Calculated properties

Measurements on MnO2 (P42/mnm) find an ordered moment of 2.34 μB (for Mn).
Q: What does r²SCAN+U give for manganese(IV) oxide (MnO2) [Cmcm, no. 63]?
A: The largest atomic magnetic moment is 2.39 μ_B, the μ_0M_s is 0.00 T and the lowest energy among non-FM spin configurations, referenced to FM is -19 meV per magnetic atom.

Q: What does r²SCANh give for vanadium(III) oxide hydroxide (VO(OH)) [Pc, no. 7]?
A: The calculated energy band gap is 1.62 eV.

Q: What does DFT-PBEsol give for Mg3ZnO4 [I4/mmm, no. 139] (+2.4% biaxial strain parallel to (001))?
A: The compression modulus is 144 GPa.

Q: What does DFT (r2SCAN) give for Mg2VReO6 [R3, no. 146]?
A: The average volume per atom is 10.3 A^3/atom.

Task: estimate the DFT (r2SCAN) result for NaLaFeN2 [I4mm, no. 107].
Answer: density ρ 4.80 g/cm^3, formation energy with respect to competing phases 283 meV/atom, cohesive energy 4.38 eV per atom and density of states at the Fermi energy 0.40 per eV per atom

Q: What does DFT-PBEsol give for a neutral As interstitial in InGaAsSb [Pmm2] (32-atom cell, from the pure elements)?
A: The defect formation enthalpy ΔHf is 1.91 eV.

Task: estimate the PET-MAD-S 1.6 (machine-learned potential) result for SnSi7 [Pm, no. 6] (-1% biaxial strain parallel to (001)).
Answer: total energy per atom referenced to zero strain 1.838 meV/atom and mean in-plane stress σ∥ (positive = tensile) -1.371 GPa

Task: estimate the DFT (r2SCAN) result for trizinc diborate (Zn3(BO3)2) [Pnnm, no. 58].
Answer: largest principal effective mass of holes 4.32 m_0, splitting between the top two valence bands at the VBM 0.67 eV, smallest vertical gap to the next band up among states near the conduction band edge 1.48 eV, minimum energy spacing between the highest and second-highest valence bands near the band edge 0.47 eV, energy separation between the CBM and the opposite-spin conduction band edge 0.00 eV and abs(Ev↑ − Ev↓) 0.00 eV